Computed values

Calculations on P1 Te1 Zr1 [#71] with r²SCAN yield an ε″ (interband, 3 eV) of 14 and an ε″ (interband, 5 eV) of 9.5.
With PET-OMat-S (machine-learned potential), we obtain for Ga2 In2 N3 Sb1 [#160] (at 16 GPa) a lowest optical phonon frequency at Γ (imaginary shown as negative) of 29.14 cm⁻¹.
Calculations on Ag1 Cr1 Se2 [#194] with r²SCAN yield a mean Bader charge on silver atoms of 0.27 e, a mean Bader charge on chromium atoms of 1.28 e and a mean Bader charge on selenium atoms of -0.78 e.
Calculations on Cl6 Cs2 Ti1 Tl1 [#2] with r2SCAN+U+rVV10 yield a magnetization of 0.037 T.
With HSE, we obtain for gamma-N a calculated Eg of 9.08 eV. As measured, N2 (Pa-3) has an optical gap of 8.5 eV (film, 6 K, VUV absorption).
Calculations on IrF4 [P212121] with HSE yield a calculated Eg of 2.20 eV.
Calculations on Fe1 Na3 O3 [#9] with r2SCAN+U yield a shear modulus of 28.5 GPa, an elastic modulus of 73.9 GPa, a ν of 0.30, a crystal density of 3.00 g/cm3, a bulk modulus −V(∂P/∂V) of 59.6 GPa and a universal elastic anisotropy (AU) of 0.32.
With r²SCAN, we obtain for Eu1 Ir1 O6 Sr3 [#167] a conduction-band effective mass of 14.00 m₀.
With PBE0, we obtain for a nearest-neighbor v_N–O_N pair in wurtzite AlN [#186] (remark: O_N–v_N(+4) may not be converged) a transition level (4+/2+) above Ev of 0.84 eV.
Calculations on ordered Zn0.5Cd0.5At2 [#17] with r2SCAN+D3(BJ)-ATM yield a calculated min. direct gap of 2.163 eV.
With r²SCAN, we obtain for S8 Sr3 V2 [#166] an occupation n_3d per V atom of 3.7, an occupied V 3d band center relative to the valence band maximum of -2.77 eV, an occupation n_3p per S atom of 4.8 and an occupied S 3p band center relative to the valence band maximum of -2.31 eV.
Calculations on Ca3 Si7 Sr2 [#189] with r²SCAN yield an average imaginary part of the interband relative permittivity (800–2500 nm) of 15.
With r2SCAN+rVV10, we obtain for C12H14Cl2O5S [P-1] a Bader volume averaged over C sites of 8.9 Å³, a Bader volume averaged over H sites of 5.2 Å³, a Bader volume averaged over O sites of 16.4 Å³, a Bader volume averaged over S sites of 17.4 Å³ and a Bader volume averaged over Cl sites of 29.6 Å³.
With r²SCAN, we obtain for Co2 Mn1 Ti1 [#123] a volume-normalized absorption cross section of a small nanosphere in water (400–700 nm) of 7.6 μm²/μm³ and a volume-normalized absorption cross section of a small nanosphere in water (700–1350 nm) of 3.8 μm²/μm³.
With GGA-PBEsol, we obtain for Co5 Ni2 Pd1 [#160] a density of states within about 0.2 eV of the Fermi energy of 1.200 states/eV per atom, a spin polarization ratio near the Fermi energy of -72.47 % and a maximum spin magnetic moment on a single atom of 1.773 μ_B.
With r²SCAN, we obtain for Ni3 Si1 [#221] an orientation-averaged linear CTE (1000 K) of 12.5 ×10⁻⁶ K⁻¹ and an orientation-averaged linear CTE (1300 K) of 12.6 ×10⁻⁶ K⁻¹.
With r2SCAN+rVV10, we obtain for O5 V2 [#12] a shear modulus of 39.8 GPa, an elastic modulus of 102 GPa, a ν of 0.28, a crystal density of 3.50 g/cm3, a bulk modulus −V(∂P/∂V) of 47.1 GPa and a universal elastic anisotropy (AU) of 3.1. Experimentally, O5 V2 (Pmmn) has a density of 3.357 g/cm³ and a bulk modulus of 50 GPa.
Calculations on Na2 O11 Ta4 [#167] with r²SCAN yield a u_rms,∥c(Na, 298 K) of 0.152 angstrom, an rms thermal displacement of Na atoms normal to the c axis at 298 K of 0.133 angstrom, a u_rms,∥c(Ta, 298 K) of 0.060 angstrom, an rms thermal displacement of Ta atoms normal to the c axis at 298 K of 0.067 angstrom, a u_rms,∥c(O, 298 K) of 0.081 angstrom and an rms thermal displacement of O atoms normal to the c axis at 298 K of 0.085 angstrom.
With r2SCAN+U, we obtain for Cr2 Nb1 O24 P6 Ti3 [#1] a formation energy relative to the convex hull of 46 meV atom⁻¹ and a crystal density of 3.30 g/cm3.
Calculations on ScPt5Zn4 [P4/mmm] with r²SCAN yield a Bader volume averaged over Sc sites of 9.7 Å³, a Bader volume averaged over Pt sites of 19.4 Å³ and a Bader volume averaged over Zn sites of 10.2 Å³.
Calculations on the (110) surface of CaSnO2S [P4mm] (ending in half a plane of O over CaSnS, from the bulk band edges) with r²SCAN yield a VBM depth below vacuum of 7.21 eV.
With r2SCAN shifted to the HSE06 gap, we obtain for F6 In1 Na1 Si1 [#149] a real part of the refractive index at 589 nm with the electric field perpendicular to c of 1.54 and a RI at 589 nm (along c) of 1.52.
Calculations on neutral v_As (site 6 of 6) in Al2 As6 Ga3 In1 [#1] (24-atom supercell) with r²SCAN (remark: doubtful) yield a total magnetization of the cell of 0.333 μ_B and a maximum spin magnetic moment on a single atom of 0.051 μ_B.
With GGA-PBEsol, we obtain for GdRu2B2 [Fddd] a Drude plasma energy ħω_p in the majority-spin channel of 1.9 eV, a N(EF) for majority spin of 0.17 per eV per atom, an e–ph coupling parameter λ_maj of majority-spin electrons of 0.49, a λtr (majority spin) of 0.51, a minority-spin plasma energy of 2.0 eV and a minority-spin density of states at the Fermi level of 0.14 per eV per atom.
Calculations on B2 IrAl (at 8 GPa) with GGA-PBEsol yield a density of states within about 0.2 eV of the Fermi energy of 0.275 states/eV per atom and an average electron speed at the Fermi level of 4.480 10⁵ m/s.
Calculations on B1 Co1 N1 Y1 [#129] with r²SCAN yield a formation enthalpy of -1.15 eV/atom.
With DFT (r2SCAN), we obtain for Bi1 Fe1 O4 [#13] (start: r²SCAN) an Eg (r2SCAN starting point of G0W0) of 0.13 eV.
Calculations on C10H8BCl2N2 [#2] with r2SCAN + spin-orbit coupling yield a valence-band spin splitting of 0.00 meV, a valence-band spin-splitting coefficient α of 0.00 eV Å, a conduction-band spin splitting of 0.00 meV and a spin-splitting coefficient α for conduction electrons of 0.00 eV Å.
Calculations on a-Te0.51Si0.23Sb0.21Ag0.05 with r2SCAN+rVV10 (remark: a learned potential made the glass) yield a mass per unit volume of 5.191 g/cm3, a Young's modulus E of 22.724 GPa, a CN_avg of 2.997, a bond length averaged over all bonds of 2.696 angstrom and a formation energy per atom (E_form) of 0.065 eV/atom.
With r2SCAN + spin-orbit coupling, we obtain for N2 S1 Th2 [#164] an electrical conductivity per relaxation time σ/τ of the undoped material at 900 K of 0.00027 ×10¹⁸ per Ω m s.
Calculations on Ag1 Al1 Sn1 [#216] with HSE yield a calculated Eg of 0.00 eV.
Calculations on Ge1 H6 K2 Si1 [#6] with GGA-PBEsol yield a formation enthalpy of -0.15 eV/atom.